Simulation summary

Crystal & Space group & Case & Functional & Remark & Theoretical band gap [eV] & measured \\
\hline
Li₇TaO₆ & R3, no. 146 & - & HSE06 hybrid DFT & - & 6.1 & - \\
eskolaite (Cr₂O₃) & - & r2SCAN+U relaxed structure & HSE06 hybrid DFT & - & 4.5 & band gap 3.3 eV (crystalline) \\
Be₂SeS & I4̄2d, no. 122 & - & DD-RSH-CAM with spin-orbit coupling & - & 4.1 & - \\
Cr₆GaGe & Pm3̄, no. 200 & - & r2SCAN meta-GGA & - & 0.0 & - \\
Si₇C & P4̄m2, no. 115 & - & DFT-LDA & - & 0.0 & - \\
TaAlC₂ & P4/mmm, no. 123 & in the unit cell of HfAlC₂ & HSE06 hybrid DFT & - & 0.0 & - \\
Mn₃HgS₂Te₂ & P3m1, no. 156 & - & r2SCAN meta-GGA & not the ground state & 0.3 & - \\
CrFeB₂ & Amm2, no. 38 & - & optB88-vdW & - & 0.0 & - \\
Sr₂PdTiO₆ & Fm3̄m, no. 225 & - & HSE06 hybrid DFT & - & 2.4 & - \\
YMn₂O₅ & Pbam, no. 55 & - & HSE06 hybrid DFT & - & 3.1 & optical gap 1.21 eV \\
Zr₃NiRh₂Zn₃ & P6̄2m, no. 189 & - & r2SCAN meta-GGA & - & 0.0 & - \\
Tl₃BiPu₂Te₆ & C2/m, no. 12 & - & HSE06 hybrid DFT & - & 1.0 & - \\
InOF & Fddd & - & GW (G₀W₀@r²SCAN) & - & 3.7 & - \\
NaScTe₂ & P3̄m1, no. 164 & - & HSE06 hybrid DFT & - & 1.4 & NaScTe2 (R-3m): band gap 1.2 eV (powder, optical absorption) \\
Zr₂Pt & Immm, no. 71 & - & HSE06 hybrid DFT & - & 0.0 & - \\
LaBiSe & P4/nmm & - & r²SCAN+rVV10 & - & 0.0 & - \\
Ti2NbMoS8 & Pmm2 & - & r²SCAN+rVV10 & - & 0.0 & - \\
Mn₂(SO₄)₃ & R3̄, no. 148 & - & r²SCAN+U & - & 0.9 & - \\
Ba₂ZnTeSe₅ & Cmc2₁, no. 36 & - & HSE06 hybrid DFT & - & 0.8 & - \\
LiCm(CO3)2 & C2/c & - & r2SCAN meta-GGA & - & 4.0 & - \\
ZnCuMo₂O₈ & P1̄, no. 2 & at 16 GPa & MGGAC & - & 1.1 & - \\
W₂Fe₂₁P₆ & Fm3̄m, no. 225 & - & r2SCAN meta-GGA & - & 0.0 & - \\
RbAuI₄O₁₂ & C2, no. 5 & - & r2SCAN meta-GGA & - & 2.6 & band gap 2.5 eV \\
BaBi2O6 & Fddd & - & HSE06 hybrid DFT & - & 2.5 & BaBi2O6 (P-31m): optical gap 1.93 eV (diffuse reflectance) \\
GeClBr & C2/m & at 1 GPa & HSE06 hybrid DFT & - & 3.2 & - \\
Mg(IO₃)₂·4H₂O & P2₁/c, no. 14 & - & HSE06 hybrid DFT & - & 5.7 & - \\
Ca₆N₃HCl₂ & P3̄m1, no. 164 & - & HSE06 hybrid DFT & - & 3.3 & - \\
Cu₃FeSe₄ & P4̄3m, no. 215 & - & PBEsol+DMFT & - & 0.0 & - \\
Cd2TeSe & P-4m2 & - & GW (G₀W₀@r²SCAN) & - & 1.6 & - \\
Lu3AuO6 & P-1 & - & HSE06 hybrid DFT & - & 3.5 & - \\
GaMoSbSe5 & P1 & - & r²SCAN+rVV10 & - & 0.8 & - \\
BaNdFe₂O₅ & P4/mmm, no. 123 & - & r²SCAN+U & 4f levels left out & 0.9 & - \\